K2P3 in Fmmm by r²SCAN+rVV10 and r²SCAN → mean longitudinal polar phonon 22 meV
NaMn(SO$_4$)$_2$ in C2/m, #12 by r²SCAN+U → electron density of states mass 15 m_e, effective density of conduction states at 300 K 1.5e+21 per cm³, distance to the next conduction band of its spin 2.24 eV, hole mass 9.9 m_e, hole density of states mass 8.2 m_e, effective density of valence states at 300 K 5.9e+20 per cm³
CrCo$_4$Ni in P4/mmm, #123 by r²SCAN+SOC → orbital moments (spins along c, Cr) -0.002 μB, orbital moments (spins along c, Ni) 0.039 μB, orbital moments (spins along a, Cr) -0.006 μB, orbital moments (spins along a, Ni) 0.044 μB
Ni9Sn2Te in P4/mmm by DFT-r2SCAN → volume 12.6 Å³/atom
Fe4PtNi in P6/mmm by PBEsol+SOC → density of states within about 0.2 eV of the Fermi level 1.241 states/eV per atom, largest spin moment on one atom 1.840 μB, largest orbital moment on one atom, in size 0.043 μB
La0.5Bi0.5Al0.75Sc0.25O3/KTa0.5Nb0.5O3 on SrTiO3(001) by a dielectric-dependent hybrid+SOC → hole barrier from the first layer into the second 0.556 eV, calculated first layer's gap 4.232 eV, calculated second layer's gap 3.378 eV
PbSn$_{0.5}$Ti$_{0.5}$O$_3$–SrHfO$_3$ heterointerface grown on SrHfO$_3$(001) by a dielectric-dependent hybrid+SOC (remark: this method failed a lab check: barrier for electrons) → electron barrier from the first layer into the second 2.239 eV
non-crystalline O$_{60}$La$_{20}$Al$_{20}$, silicon incorporated on the aluminum site (SiAl), mean value for the sites sampled by DFT-HSE06 (remark: this method failed its lab check; a learned potential made the glass) → transition level above valence band (+1/-1) 4.60 eV, transition level below conduction band (+1/-1) 0.67 eV
Mg$_2$Pd$_4$Au$_3$ in C2/m, #12 by DFT-r2SCAN → resistivity times mean free path along worst axis 19.3 ×10⁻¹⁶ Ω m²
amorphous Ge46S54 by r²SCAN with HSE06's shift (remark: a learned potential made the glass) → refractive index at 1550 nm 2.865
D022 TaPd$_3$ in I4/mmm, #139, T = 600 K by DFT-r2SCAN → cubic forces at classical thermal displacements percent of harmonic 21, four phonon percent of heat carrying phonons scattering 19, tunnelling percent of conductivity 4
La2Pd3InGa4 in P-4m2 by DFT-r2SCAN → formation energy -0.81 eV/atom
Sr$_3$Ir$_8$B$_6$ in Fmmm, #69 by DFT-r2SCAN → permittivity at 633 nm (ε1) 6.4, permittivity at 633 nm (ε2) 19
ZrPt$_3$Si$_2$ in P6/mmm, #191 by BEEF-vdW → density of states within about 0.2 eV of the Fermi level 0.856 states/eV per atom
PbSiC$_2$ in R3m, #160, fixed GeSiC$_2$ cell by rev-vdW-DF2 → density of states within about 0.2 eV of the Fermi level 0.333 states/eV per atom
RuSn$_2$ in I4/mcm, #140, iron incorporated on the ruthenium sublattice (FeRu), Fe doping level: 25% by MS0 → density of states within about 0.4 eV of the Fermi level 0.479 states/eV per atom, spin polarisation near the Fermi level -5.62 %, net spin moment of the cell 2.751 μB, largest spin moment on one atom 2.550 μB
VF$_4$ in Pbam, #55 by r²SCAN+U+rVV10 → volume 12.1 Å³/atom [experiment: VF4 (P21/c): volume = 12.83 Å³/atom (diffraction)]
PdNi$_2$Al in P4/mmm, #123, uniaxially strained by -1% along [001] by PET-OMat-S (machine-learned potential) (remark: without LO-TO splitting) → highest zone-center phonon 302 cm-1
Bi2Mo2O7(TeO3)2 in P-1 by DFT-HSE06 → calculated band gap 3.81 eV
NaNbCl$_6$ in P2$_1$/c, #14 by r²SCAN+rVV10 → elastic constant (C44) 10.9 GPa, elastic constant (C55) 5.9 GPa, elastic constant (C66) 7.4 GPa, elastic constant (C15) 2.0 GPa, elastic constant (C25) -0.5 GPa, elastic constant (C35) -0.6 GPa
I6 Mn1 Pb1 Rb2 in R-3, no. 148 by r²SCAN+U+rVV10 → formation energy -1.13 eV/atom
Ag2HgGeTe3S in Cm, (11-2) surface by r²SCAN+rVV10 → surface energy 0.39 J/m2
Ni$_5$Cr(PO$_4$)$_6$ in R3, #146 by r²SCAN+U shifted to the HSE06 gap → calculated onset above band gap 0.01 eV, onset of direct absorption at 10 per μm 0.72 eV, direct absorption at 589 nm 18 per μm, efficiency of an ideal solar cell 0.5 μm thick by direct absorption 20.2 %
non-crystalline ZrO$_2$–HfO$_2$–SiO$_2$ (67 mol% ZrO$_2$, 25 mol% HfO$_2$, 8 mol% SiO$_2$) by r²SCAN+rVV10 (remark: a learned potential made the glass) → electronic dielectric constant 4.55, static dielectric constant 21.5